First-principles data

- davemaoite (monocalcium silicate) (Pm-3m), [001] axis strained by +2%, remaining dimensions unchanged: LDA ΔE vs. the undeformed cell 4.261 meV/atom, uniaxial stress (tension positive) 7.474 GPa
- CrCo5Ga4 (P4/mmm): r2SCAN formation energy -0.12 eV per atom
- hexagonal antiperovskite BiBa3N, (10-11) facet, a half-occupied layer of N termination above 2 Ba, from the bulk band edges: r2SCAN+rVV10 surface electron affinity χ 1.38 eV
- PbPt3Ti3Si2 (Imm2): r2SCAN lowest zone-center optical phonon frequency (negative if imaginary) 91.23 cm^-1, Tr(κ_L)/3 at room temperature 12.40 W m⁻¹ K⁻¹, average κ_L at room temperature (isotopically pure) 12.55 W m⁻¹ K⁻¹
- Bi7Cs3Se12 (Cm): r2SCAN+rVV10 average volume per atom 33.0 A^3/atom [observed: volume = 33.29 Å³/atom (293 K, diffraction)]
- ZnHg2S3 (Cmc21): r2SCAN calculated density 6.59 g/cm^3, energy above the convex hull of competing phases 27 meV/atom, cohesive energy (E_coh) 2.34 eV per atom
- AgKPS3 (C2/m): r2SCAN+rVV10 hull distance 16 meV/atom, cohesive energy (E_coh) 3.50 eV per atom, calculated density 3.22 g/cm^3
- IrRuLaB2 (I-4m2): r2SCAN average volume per atom 15.8 A^3/atom